DFT results

Crystal & Symmetry & Case & Theory & Result & expt. \\
\hline
ordered Cs$_{0.5}$Rb$_{0.5}$Au & C2/c & - & r²SCAN & D$_{calc}$ 6.70 g cm⁻³; E$_{compound}$ − E$_{competing}$ phases 22 meV atom⁻¹; cohesive energy 2.39 eV atom⁻¹ & - \\
titanium (Ti) & P6/mmm & 12 GPa & PBEsol & mean Fermi velocity ⟨v$_{F}$⟩ 2.632 10⁵ m/s; G$_{VRH}$ 70.67 GPa; VRH Young's modulus 184.8 GPa; elastic constant C$_{11}$ 254.7 GPa; elastic constant C$_{12}$ 125.2 GPa; elastic constant C$_{13}$ 90.09 GPa & Ti (P6/mmm) at ambient pressure: shear modulus 60 GPa (polycrystal, resonant ultrasound), Young's modulus 152 GPa (polycrystal, resonant ultrasound), C11 178.9 GPa (300 K, measured polycrystal stiffness), C12 90.2 GPa (300 K, measured polycrystal stiffness), C13 60.8 GPa (300 K, measured polycrystal stiffness) \\
SnSi$_{5}$C$_{6}$ & P3m1 & - & GFN1-xTB (tight binding) & electron effective mass 0.83 mₑ & - \\
ordered CsI$_{0.5}$Br$_{0.5}$ & P4/mmm & - & HSE06@PBE & computed VBM–CBM gap 4.96 eV & - \\
sodium disilicate (Na$_{2}$Si$_{2}$O$_{5}$) & Ccc2 & - & r²SCAN & net spin moment 0.00 Bohr magnetons per atom & - \\
Li$_{3}$Y$_{2}$Co$_{9}$O$_{18}$ & C2/m & - & r²SCAN & net spin moment 0.00 Bohr magnetons per atom & - \\
SrAl$_{2}$ZrO$_{6}$ & I$\bar{4}$2m & - & PBE & harmonic mean of the directional hole effective masses 1.016 mₑ & - \\
BAsO$_{3}$ & R3c & - & r²SCAN & V/N 13.8 Å3/atom & - \\